r2SCAN gives Cu₈Co [I4/mmm] a volume per atom of 11.5 Å³ per atom.
HSE06 predicts that Al₂Ru₃Mo [P4/mmm] has a volume per atom of 13.6 Å³ per atom.
r2SCAN predicts that In₃FeLa₃Ge₂ [P-62m] has a volume per atom of 24.8 Å³ per atom.
PBEsol gives ZnPd₄Sr₂Si₃ [P-4m2] a volume per atom of 18.3 Å³ per atom.
Measurements on FeP4 (C2221) find a volume of 14.13 Å³/atom (diffraction). LDA predicts that high-pressure orthorhombic FeP₄ has a volume per atom of 13.6 Å³ per atom.
optPBE-vdW gives KHCl2 [R-3m] a volume per atom of 30.6 Å³ per atom.
HSE06 predicts that AgAsO₂ [C2] has a volume per atom of 17.2 Å³ per atom.
r2SCAN predicts that AgSbSe [C2/m] has a volume per atom of 26.2 Å³ per atom.
PBEsol predicts that CdSiTeO₆ [P312] has a volume per atom of 11.4 Å³ per atom.
PET-MAD-S 1.6 (machine-learned potential) gives Hf₂MgB₆ [P6/mmm] a volume per atom of 9.7 Å³ per atom.
r2SCAN gives Zn₂Ba₄Si₂₁ [Ama2] a volume per atom of 20.8 Å³ per atom.
r2SCAN predicts that Mg₂B [R3m] has a volume per atom of 15.8 Å³ per atom.
r2SCAN predicts that Pd₅VP [P4/mmm] has a volume per atom of 14.8 Å³ per atom.
TM gives Ti2Ag [I4/mmm] a volume per atom of 16.9 Å³ per atom.
r2SCAN gives Zr5Mn4Pt [P4/mmm] a volume per atom of 18.8 Å³ per atom.
r2SCAN predicts that NbNiSi3 [Cmmm] (-0.8% uniaxial strain along [001]) has a volume per atom of 14.2 Å³ per atom.